Simulation summary

According to PBEsol+DMFT, Ni5Te8 (C2/m) has a Sommerfeld constant of 20.79 mJ/(mol K²). At the PBEsol+DMFT level, MoCo2Pt (I-4m2) shows a Sommerfeld constant of 24.800 mJ/(mol K²). According to PBEsol+DMFT, Ag₃RuSc₄ (P4/mmm, tetragonal) has a Sommerfeld constant of 12.672 mJ/(mol K²). At the r²SCAN level, NiCoScP₂ (I-4m2, tetragonal) shows an energy above the convex hull of 35 meV/atom, a cohesive energy of 5.01 eV/atom, a D(EF) of 0.43 per eV per atom, an unrenormalised electronic heat capacity coefficient of 5.05 mJ/(mol K²) and a ρ_calc of 5.83 g cm⁻³. According to r²SCAN+rVV10, harmonic, MgBa₂Li₆ (C2/m, monoclinic) has a first phonon band gap edge ratio from r2SCAN (upper/lower, 1 when there is no gap) of 1.09, a zero-point vibrational energy (ZPVE) from the r2SCAN meta-GGA of 30.4 meV/atom and a r2SCAN vibrational entropy at 298 K of 328.5 J/(mol K). According to r²SCAN, SnNb₄B₂P (P-6m2, hexagonal) has an energy above the convex hull of 59 meV/atom, a cohesive energy of 6.31 eV/atom, a D(EF) of 0.37 per eV per atom, an unrenormalised electronic heat capacity coefficient of 7.04 mJ/(mol K²), a ρ_calc of 7.36 g cm⁻³ and a formation energy per atom including spin-orbit coupling of -0.720 eV/atom. According to r²SCAN, CaAgSb (P63mc) has a third-law entropy at 298.15 K of 127.32 J/(mol K). At the r²SCAN level, Np₂U₃P₂ (C2/m, monoclinic) shows an energy above the convex hull of 212 meV/atom, a cohesive energy of 5.20 eV/atom, a D(EF) of 0.81 per eV per atom, an unrenormalised electronic heat capacity coefficient of 13.44 mJ/(mol K²), a ρ_calc of 15.03 g cm⁻³ and a formation energy per atom including spin-orbit coupling of -0.629 eV/atom. According to r²SCAN, BiPt₂Sc₂ (P4/mbm, tetragonal) has an energy above the convex hull of 94 meV/atom, a cohesive energy of 5.41 eV/atom, a D(EF) of 0.46 per eV per atom, an unrenormalised electronic heat capacity coefficient of 5.40 mJ/(mol K²), a ρ_calc of 11.53 g cm⁻³ and a formation energy per atom including spin-orbit coupling of -1.015 eV/atom. According to r²SCAN, FeAs₂ (Pnnm, orthorhombic) has a mean atomic volume Vat (T = 300 K) of 15.13 A^3/atom, a mass density at 300 K of 7.53 g cm⁻³, a bulk modulus K0 in the static approximation of 148 GPa, an inverse compressibility at 0 K of 146 GPa, an inverse compressibility at 300 K of 143 GPa and a Cp(300 K) of 68.1 J/(mol K). In the lab, FeAs2 (Pnnm) shows a volume of 15.24 Å³/atom (diffraction), a density of 7.4 g/cm³ (loellingite) and a heat capacity of 74.1 J/(mol K) (323 K). At the GGA-PBEsol level, Ti₂N₂O (Cmc2₁, orthorhombic) shows a lowest optical-branch frequency at the BZ center (negative for an imaginary mode) of 106.6 cm^-1, an average linear CTE at 300 K of -4.739 ppm/°C, a thermodynamic Grüneisen parameter γth at 300 K of -0.779, a heat capacity at constant pressure (300 K) of 88.80 J/(mol K), a third-law entropy at 298.15 K of 88.85 J/(mol K) and a relative permittivity εr (electronic contribution, averaged over directions) of 6.027. At the r²SCAN level, Y3Mg2Au4 (Amm2) shows an energy above the convex hull of 6 meV/atom, a cohesive energy of 4.09 eV/atom, a D(EF) of 0.65 per eV per atom, an unrenormalised electronic heat capacity coefficient of 13.77 mJ/(mol K²), a ρ_calc of 9.22 g cm⁻³ and a formation energy per atom including spin-orbit coupling of -0.848 eV/atom.